Calculated properties

r2SCAN+rVV10 gives NaCl-type lithium iodide a cell volume per atom of 26.5 Å^3/atom. As measured, it has a volume of 27.00 Å³/atom (diffraction).
r2SCAN+rVV10 gives monoclinic Cs2PoSe3 (No. 8) a magnetic moment per atom of 0.00 μB/atom.
DFT-PBEsol predicts that rhombohedral gallium(III) fluoride (No. 167) has a cell volume per atom of 11.8 Å^3/atom. Measurements on it find a volume of 11.77 Å³/atom (293 K, diffraction).
DFT-HSE06 predicts that tetragonal ZnFeRbAs2 (No. 119) has a magnetic moment per atom of 0.00 μB/atom.
DFT-HSE06 gives rhombohedral Tb5O4I3Cl4 (No. 148) (remark: 4f levels left out) a calculated minimum direct band gap of 4.07 eV.
r2SCAN+rVV10, for the best-conducting or the mean polarisation predicts that monoclinic LuCCl (No. 12) has an energy of the first plasmon for the polarisation of highest conductivity or averaged over polarisations of 2.77 eV.
DFT-HSE06 predicts that scheelite-type sodium rhenate(VII) has a calculated band-gap energy of 5.04 eV.
MACE-MPA-0 (machine-learned potential) predicts that tetragonal NbCaO2S (No. 123) has a Voigt–Reuss–Hill shear modulus of 43.14 GPa, a Hill-averaged Young's modulus of 117.3 GPa, an elastic stiffness c11 of 334.2 GPa, an elastic stiffness c12 of 100.7 GPa, an elastic stiffness c13 of 57.82 GPa and an elastic stiffness c33 of 205.1 GPa.
DFT-HSE06 gives Pd2SeCl2 (Imm2) a calculated band-gap energy of 0.00 eV.
DFT-PBE predicts that trigonal AlGaInAs3 (No. 156) ([11-20] axis strained uniaxially by -0.75%) has a strain energy per atom of 0.397 meV/atom and a σ_uniaxial (tensile > 0) of -0.642 GPa.
r2SCAN+U predicts that orthorhombic FeLiF4 (No. 18) has a mass density of 3.54 g/cm^3 and an energy above the convex hull of competing phases of 3 meV/atom.
DFT-r2SCAN gives IrPS (Pmn21) a Debye-averaged speed of sound of 3.99 km/s, a longitudinal sound velocity along the fastest direction of 7.12 km/s, a slowest speed of sound in any crystal direction of 2.89 km/s, a polycrystalline acoustic impedance of 56.6 MRayl and a minimum lattice thermal conductivity at 300 K (Cahill model) of 1.03 W m⁻¹ K⁻¹.
r2SCAN+rVV10 gives tetragonal SnLiSb2 (No. 123) an integrated solar absorptance A_sol of an optically flat surface of 17 % and a plasmonic FOM (−Re ε/Im ε) at 300 nm of 1.18.
DFT-PBEsol gives rhombohedral YRbS2 (No. 166) ((0001) plane strained biaxially by +1.6%) a cell volume per atom of 27.0 Å^3/atom. Experiment gives unstrained YRbS2 (R-3m) a volume of 26.95 Å³/atom (302 K, diffraction).
DFT-HSE06 predicts that rhombohedral Cs2Ge2O3 (No. 166) has a calculated band-gap energy of 1.88 eV.
r2SCAN+rVV10 predicts that BiTeI (C2/m) has a formation energy of -0.38 eV atom⁻¹. Experimentally, BiTeI (P3m1) has a formation enthalpy of -82.58 kJ/mol (298 K, EMF data of Aliev and Babanly 2008).
DFT (LDA) gives rhombohedral NiMnAs2O6 (No. 160) a maximum spin magnetic moment on a single atom of 2.733 μ_B.
r2SCAN+rVV10, an upper bound gives monoclinic KH3TeO4 (No. 4) a potential well depth ΔE of the polar state of 18.3 meV/atom.
r2SCAN+U predicts that orthorhombic CrMnNaO4 (No. 74) has a mass density of 4.28 g/cm^3.
DFT-r2SCAN gives tetragonal CuMn2LiAs2 (No. 115) a mass density of 5.37 g/cm^3 and a cohesive energy (E_coh) of 3.40 eV atom⁻¹.
r2SCAN+rVV10 gives orthorhombic TiUC2 (No. 62) a formation energy of -0.57 eV atom⁻¹.
r2SCAN+U predicts that tetragonal CrCs2I4Br (No. 123) has a mass density of 4.14 g/cm^3, an energy above the convex hull of competing phases of 89 meV/atom and a Fermi-level density of states of 0.56 per eV per atom.
r2SCAN+rVV10 gives Cs2TaTlPo4 (I-42m) a bulk elastic modulus of 15 GPa.
DFT-r2SCAN gives rhombohedral Ga3Sr3SiGe2H3 (No. 146) a harmonic mean of the directional hole effective masses of 0.426 m0.